HfTi2Ni4Sb4 [I-42m] (at 300 K) was studied in DFT (r2SCAN), where its frequency below which heat is carried in 100 nm grains (50%) equals 68 cm-1 and its frequency below which heat is carried in 100 nm grains (90%) equals 146 cm-1.
Within hybrid DFT (HSE06), orthorhombic CuMnVO4 [Cmcm] is found to have a computed band gap of 2.42 eV.
Within DFT (r2SCAN), monoclinic Cs4IrO4 [C2/m] is found to have a rms displacement along one axis at 0 K (Cs) of 0.046 Å, a rms displacement along one axis at 0 K (Ir) of 0.034 Å and a rms displacement along one axis at 0 K (O) of 0.070 Å.
Within r2SCAN+rVV10, tetragonal Zn6As2Se3 [I-4m2] is found to have a density of 5.55 g/cm³, an energy above competing phases of 25 meV/atom and a cohesive energy of 2.73 eV/atom.
Within r2SCAN+rVV10 with HSE06 band edges, Ga on Be's site in Be(H2PO2)2 [P41212] is found to have an emission width at 300 K (hole capture at charge 0) of 0.90 eV.
the tetragonal NbRh3Ga2(001) surface [P4/mmm] was studied in RPA, on RPBE's structures, where its adsorption energy of H in the RPA equals -0.51 eV.
Measurements on Ti3SiC2 (P63/mmc) find a longitudinal speed of sound of 9100 m/s (312 MAX phase), a transverse speed of sound of 5.67 km/s (polycrystal, resonant ultrasound spectroscopy) and a Debye temperature of 620 K (calorimetric, T^3 term of the heat capacity). Within SCAN, Ti3SiC2 MAX phase is found to have a longitudinal speed of sound of 9.36 km/s, a transverse speed of sound of 5.75 km/s and a Debye temperature of 827 K.
tetragonal Pd7SbTe2 [I4/mmm] was studied in DFT (r2SCAN), where its plasma frequency equals 4.75 eV, its rms Fermi velocity equals 5.74 ×10⁵ m/s, its resistivity times mean free path equals 12.9 ×10⁻¹⁶ Ω m², its lowest plasma frequency equals 3.45 eV, its highest plasma frequency equals 5.27 eV and its resistivity times mean free path along best axis equals 10.5 ×10⁻¹⁶ Ω m².
rhombohedral B6As (10-11) on a cubic Si (110) substrate was studied in r2SCAN+rVV10, where its work of separation equals 4.13 J/m², its shortest distance across equals 1.99 Å and its interface dipole equals 0.78 eV.
C2/m TaAs2(10-1) on I4/mmm Ba2ZrO4(110) was studied in r2SCAN+rVV10 (remark: this method failed a lab check: work of separation), where its work of separation equals 0.729 J/m².
orthorhombic InBr [Cmcm] (-3% biaxial strain in the (010) plane) was studied in AM05, where its lowest optical phonon at the zone centre (negative if imaginary) equals 26.72 cm⁻¹.
orthorhombic Sc2S2Te [Immm] (+4.5% biaxial strain in the (100) plane) was studied in DFT (r2SCAN), where its lattice constant a equals 3.835 Å, its lattice constant b equals 5.329 Å, its lattice constant c equals 13.21 Å, its density equals 3.465 g/cm³, its mean distance to the nearest neighbour equals 2.639 Å and its shortest distance from S to its first shell of neighbours equals 2.559 Å.
the orthorhombic Ho6Co2Al(100) surface [Immm] (terminated by Ho over Ho and Ho2Co2Al) was studied in DFT (r2SCAN), where its outer atoms move out from slab middle (Ho) equals -0.38 Å.
Within DFT (r2SCAN), AcZnIO6 [P312] is found to have a nearest neighbours (I–O) of 1.88 Å, a nearest neighbours (Zn–O) of 2.10 Å and a nearest neighbours (Ac–O) of 2.53 Å.
Within DFT (r2SCAN), orthorhombic TiO2 [Pnma] is found to have a mean Bader charge (Ti) of 2.33 e and a mean Bader charge (O) of -1.16 e.
tetragonal Fr2PoBr2Cl4 [I4/mmm] was studied in r2SCAN shifted to the HSE06 gap+SOC, where its refractive index at long wavelengths equals 2.05, its electronic permittivity equals 4.20, its refractive index at 589 nm equals 2.21, its birefringence at long wavelengths equals 0.147, its birefringence at 589 nm equals 0.253 and its Abbe number equals 6.0.
Within r2SCAN+U, CaNi2(AsO4)2 [R-3] is found to have a gap slope with pressure of 29.1 meV/GPa, a computed gap slope with log volume of -2.20 eV, a computed least direct gap slope with log volume of -2.20 eV, a log moment slope with log volume of 0.00 and a hydrostatic bulk modulus of 75.5 GPa.
Measurements on undoped Mg2PN3 (Cmc21) find a band gap of 5.3 eV (powder, N K-edge X-ray emission and absorption spectroscopy). Co_P in wurtzite-derived Mg2PN3 (25% Co) was studied in DD-r2SCANH (remark: doubtful), where its computed widest gap near the Fermi level equals 3.191 eV.
monoclinic Ba2PaAs3 [C2/m] was studied in r2SCAN+rVV10, where its mean Bader charge (Ba) equals 1.32 e, its mean Bader charge (Pa) equals 1.92 e and its mean Bader charge (As) equals -1.52 e.
Within DFT-PBEsol, cubic GeSi5N8 [F-43m] (+1.6% uniaxial strain along [111]) is found to have a computed smallest direct gap of 3.291 eV.
triclinic C8H2Ag5N5O9 [P-1] was studied in r2SCAN+rVV10, where its mean Bader charge (Ag) equals 0.65 e, its mean Bader charge (C) equals 0.02 e, its mean Bader charge (O) equals -0.56 e and its mean Bader charge (N) equals 0.27 e.
Within r2SCAN+rVV10 with HSE06 band edges, Te_i in rhombohedral TlLuTe2 [R-3m] is found to have a zero phonon line (hole capture at charge -1) of 0.59 eV and a relaxation energy (hole capture at charge -1) of 0.42 eV.
rhombohedral Zr6SnN [R-3] was studied in DFT (r2SCAN), where its electrons per atom (filled shells, Zr 4d) equals 3.0, its band centre from the Fermi level (filled shells, Zr 4d) equals -1.59 eV, its electrons per atom (filled shells, Sn 5s) equals 1.3, its band centre from the Fermi level (filled shells, Sn 5s) equals -8.07 eV, its electrons per atom (filled shells, Sn 5p) equals 3.1 and its band centre from the Fermi level (filled shells, Sn 5p) equals -2.76 eV.
monoclinic MgGa5 [Cm] was studied in DFT (r2SCAN), where its formation energy equals 0.05 eV/atom.